DFT results

formula & symmetry & functional & result & measured \\
\hline
gamma′-Ni3Al & Pm-3m, No. 221 & vdW-DF-cx & c33 268 GPa; c44 141 GPa; c66 141 GPa & C44 125 GPa (quoted from Yoo) \\
tetragonal BeMgO2 & I-42d, No. 122 & BEEF-vdW & c33 161.4 GPa; c44 124.9 GPa; isotropic Poisson ratio (VRH) 0.289; longitudinal wave speed cL in a polycrystal 9.282 km s⁻¹; polycrystalline shear wave velocity 5.055 km s⁻¹; elastic-constant Debye temperature TD 796.7 K & - \\
tetragonal Cs3NbO4 & I-42m, No. 121 & HSE06 hybrid DFT & c33 35.07 GPa; c44 9.15 GPa; isotropic Poisson ratio (VRH) 0.371; longitudinal wave speed cL in a polycrystal 2.977 km s⁻¹; polycrystalline shear wave velocity 1.349 km s⁻¹; elastic-constant Debye temperature TD 149.5 K & - \\
tetragonal Ca2OPo & P4/nmm, No. 129 & GAM & c33 66.98 GPa; c44 17.55 GPa; isotropic Poisson ratio (VRH) 0.271 & - \\